DFT results

Task: estimate the r2SCAN+rVV10 result for Mn1 Sn2 Te4 (C2/m).
Answer: energy above hull 48 meV/atom, cohesive energy 3.20 eV/atom, states at Fermi level 0.32 per eV per atom, unenhanced Sommerfeld coefficient 5.32 mJ/(mol K²), density 6.34 g/cm³ and formation energy with spin-orbit coupling -0.283 eV/atom

Task: estimate the r²SCAN result for LaZr4Zn5 (P4/mmm).
Answer: energy above hull 28 meV/atom, cohesive energy 3.70 eV/atom, states at Fermi level 0.47 per eV per atom, unenhanced Sommerfeld coefficient 11.0 mJ/(mol K²) and density 7.00 g/cm³

Task: estimate the r²SCAN result for diamond (C).
Answer: vibrational entropy (50 K) 0.0 J/(mol K), vibrational entropy (100 K) 0.1 J/(mol K), vibrational entropy (200 K) 0.7 J/(mol K), vibrational entropy (298 K) 2.3 J/(mol K), vibrational entropy (600 K) 9.9 J/(mol K) and vibrational entropy (1000 K) 19.5 J/(mol K)
In the lab, it shows a standard entropy of 2.377 J/(mol K) (diamond, 298 K).

Q: What does r²SCAN give for Al11 Ca1 Ru1 (C2/m)?
A: The energy above hull is 41 meV/atom, the cohesive energy is 3.93 eV/atom, the states at Fermi level is 0.38 per eV per atom, the unenhanced Sommerfeld coefficient is 11.7 mJ/(mol K²) and the density is 3.33 g/cm³.

Q: What does r²SCAN give for L10 NiCu (P4/mmm)?
A: The heat capacity at constant pressure at 300 K is 49.0 J/(mol K), the specific heat at 300 K is 0.401 J/(g K) and the electrons part of heat capacity is 1.6 J/(mol K).
In experiments on Cu0.5Ni0.5 (alloy, Fm-3m), the heat capacity is 24 J/(mol K) (nominal 50/50 alloy).

Task: estimate the r²SCAN result for Cu10Sb3 with 8/20 of the Cu sublattice occupied by Pd.
Answer: volume change on forming from the elements -12.4 %, heat of formation -0.166 eV/atom and energy above competing phases 0.073 eV/atom

Task: estimate the PET-MAD, harmonic, on a structure that the potential relaxed and DFT didn't result for Ba1 Hf2 N4 Sr1 (P21/m).
Answer: ratio of the lowest phonon gap's upper edge to its lower (1 if there is no gap) by a learned potential 1.02, zero-point energy by a learned potential 53.4 meV per atom and vibrational entropy at 298 K by a learned potential 207.2 J/(mol K)

Task: estimate the r²SCAN result for Ag5 Al6 Zn1 (Cmmm).
Answer: energy above hull 78 meV/atom, cohesive energy 3.07 eV/atom, states at Fermi level 0.35 per eV per atom, unenhanced Sommerfeld coefficient 9.8 mJ/(mol K²) and density 6.48 g/cm³

Q: What does r²SCAN give for orthorhombic BaF2 (Pnma)?
A: The isochoric heat capacity (50 K) is 20.4 J/(mol K), the isochoric heat capacity (100 K) is 45.0 J/(mol K), the isochoric heat capacity (200 K) is 64.2 J/(mol K), the isochoric heat capacity (298 K) is 69.6 J/(mol K), the isochoric heat capacity (600 K) is 73.5 J/(mol K) and the isochoric heat capacity (1000 K) is 74.4 J/(mol K).
Measurements on BaF2 (Fm-3m) find a heat capacity of 71.19 J/(mol K) (298.15 K, evaluated compilation).

Q: What does r²SCAN give for YbGa2Al2 (I4/mmm)?
A: The energy above hull is 0.0 meV/atom, the cohesive energy is 3.41 eV/atom, the states at Fermi level is 0.32 per eV per atom, the unenhanced Sommerfeld coefficient is 3.70 mJ/(mol K²), the density is 6.39 g/cm³ and the formation energy with spin-orbit coupling is -0.431 eV/atom.

Task: estimate the PBEsol+DMFT result for ZrTi4N5 (I4/mmm).
Answer: electronic heat capacity coefficient γ 12.06 mJ/(mol K²)

Q: What does r2SCAN+rVV10 give for amorphous In0.37Sn0.36Zn0.27O1.55 (remark: a learned potential made the glass)?
A: The vibrational entropy at 300 K is 2.59 k_B per atom and the zero-point energy is 62.9 meV/atom.

Q: What does r2SCAN+rVV10 give for Cr1 S2 Se4 V2 (P3m1)?
A: The energy above hull is 133 meV/atom, the cohesive energy is 4.16 eV/atom, the states at Fermi level is 0.25 per eV per atom, the unenhanced Sommerfeld coefficient is 5.22 mJ/(mol K²) and the density is 4.88 g/cm³.

Task: estimate the r²SCAN result for In2 Zr1 (I41/amd).
Answer: energy above hull 0.0 meV/atom, cohesive energy 3.90 eV/atom, states at Fermi level 0.32 per eV per atom, unenhanced Sommerfeld coefficient 2.22 mJ/(mol K²) and density 8.02 g/cm³

Q: What does r²SCAN give for TiCr3Al2C2 (P3m1)?
A: The energy above hull is 96 meV/atom, the cohesive energy is 4.98 eV/atom, the states at Fermi level is 0.37 per eV per atom, the unenhanced Sommerfeld coefficient is 7.04 mJ/(mol K²) and the density is 4.93 g/cm³.

Task: estimate the r²SCAN result for Co1 La1 Sb1 (Cmcm).
Answer: energy above hull 362 meV/atom, cohesive energy 4.40 eV/atom, states at Fermi level 0.71 per eV per atom, unenhanced Sommerfeld coefficient 5.01 mJ/(mol K²), density 7.20 g/cm³ and formation energy with spin-orbit coupling -0.662 eV/atom

Task: estimate the r²SCAN result for amorphous Cu0.64La0.23Mg0.13 (remark: a learned potential made the glass).
Answer: vibrational entropy at 300 K 4.85 k_B per atom and zero-point energy 24.6 meV/atom

Q: What does PET-OMAD-S (machine-learned potential) give for Ca1 O6 Sn1 Ti2 (Amm2)?
A: The lowest optical phonon at the zone centre (negative if imaginary) is 104.5 cm⁻¹, the mean linear thermal expansion coefficient at 300 K is 8.587 10⁻⁶/K, the mean Grüneisen parameter at 300 K is 0.746, the heat capacity at constant pressure at 300 K is 198.1 J/(mol K) and the entropy at 298.15 K is 205.1 J/(mol K).

Task: estimate the r2SCAN+rVV10 result for amorphous Ga0.52Ge0.28W0.2O1.94 (remark: a learned potential made the glass; the cells have voids).
Answer: vibrational entropy at 300 K 2.42 k_B per atom and zero-point energy 74.9 meV/atom

Q: What does PBEsol+DMFT give for N4 V3 W1 (Pmm2)?
A: The electronic heat capacity coefficient γ is 7.672 mJ/(mol K²).

Q: What does PBEsol give for Hf2 S1 (P-3m1)?
A: The entropy at 298.15 K is 99.33 J/(mol K).

Task: estimate the r²SCAN result for Ir5 Rh3 (Pmm2).
Answer: energy above hull 11 meV/atom, cohesive energy 6.51 eV/atom, states at Fermi level 0.99 per eV per atom, unenhanced Sommerfeld coefficient 18.72 mJ/(mol K²), density 18.8 g/cm³ and formation energy with spin-orbit coupling -0.025 eV/atom

Task: estimate the r²SCAN result for Cu6Sn5:Fe,Sb (2 Fe_Cu per 12 Cu sites, 2 Sb_Sn per 10 Sn sites).
Answer: volume change on forming from the elements -7.34 %, heat of formation -0.00442 eV/atom and energy above competing phases 0.033 eV/atom

Q: What does r²SCAN give for Sr3Ga2O6 (I4/mmm)?
A: The isochoric heat capacity (50 K) is 38 J/(mol K), the isochoric heat capacity (100 K) is 110 J/(mol K), the isochoric heat capacity (200 K) is 192 J/(mol K), the isochoric heat capacity (298 K) is 228 J/(mol K), the isochoric heat capacity (600 K) is 261 J/(mol K) and the isochoric heat capacity (1000 K) is 270 J/(mol K).

Task: estimate the r²SCAN result for Zr3OsCu (Cmcm).
Answer: energy above hull 14 meV/atom, cohesive energy 6.13 eV/atom, states at Fermi level 0.80 per eV per atom, unenhanced Sommerfeld coefficient 9.40 mJ/(mol K²), density 9.43 g/cm³ and formation energy with spin-orbit coupling -0.310 eV/atom

Q: What does r²SCAN give for Ag2 Zn1 Zr3 (P4/mmm)?
A: The energy above hull is 104 meV/atom, the cohesive energy is 4.13 eV/atom, the states at Fermi level is 0.68 per eV per atom, the unenhanced Sommerfeld coefficient is 9.66 mJ/(mol K²) and the density is 7.84 g/cm³.

Task: estimate the r²SCAN result for In1 Pd3 Sb2 (P21/m).
Answer: energy above hull 58 meV/atom, cohesive energy 3.73 eV/atom, states at Fermi level 0.32 per eV per atom, unenhanced Sommerfeld coefficient 4.50 mJ/(mol K²), density 9.56 g/cm³ and formation energy with spin-orbit coupling -0.427 eV/atom

Task: estimate the r²SCAN result for Ca2Pt4SnGe3 (P-4m2).
Answer: energy above hull 35 meV/atom, cohesive energy 4.99 eV/atom, states at Fermi level 0.42 per eV per atom, unenhanced Sommerfeld coefficient 9.9 mJ/(mol K²), density 10.17 g/cm³ and formation energy with spin-orbit coupling -0.789 eV/atom

Q: What does r²SCAN give for In1 Ir2 Sc1 (P4/mmm)?
A: The energy above hull is 0.0 meV/atom, the cohesive energy is 5.90 eV/atom, the states at Fermi level is 0.19 per eV per atom, the unenhanced Sommerfeld coefficient is 1.84 mJ/(mol K²), the density is 13.69 g/cm³ and the formation energy with spin-orbit coupling is -0.707 eV/atom.

Task: estimate the r²SCAN result for Ca2 Ge4 Ir3 Zn1 (P-4m2).
Answer: energy above hull 86 meV/atom, cohesive energy 4.82 eV/atom, states at Fermi level 0.52 per eV per atom, unenhanced Sommerfeld coefficient 12.3 mJ/(mol K²), density 9.24 g/cm³ and formation energy with spin-orbit coupling -0.558 eV/atom

Q: What does r²SCAN give for Ge2 Hf5 Sn1 (I4/mcm)?
A: The energy above hull is 52 meV/atom, the cohesive energy is 5.97 eV/atom, the states at Fermi level is 0.82 per eV per atom, the unenhanced Sommerfeld coefficient is 15.36 mJ/(mol K²), the density is 12.07 g/cm³ and the formation energy with spin-orbit coupling is -0.617 eV/atom.

Task: estimate the PBEsol+DMFT result for Hf1 N2 V3 (Amm2).
Answer: electronic heat capacity coefficient γ 18.330 mJ/(mol K²)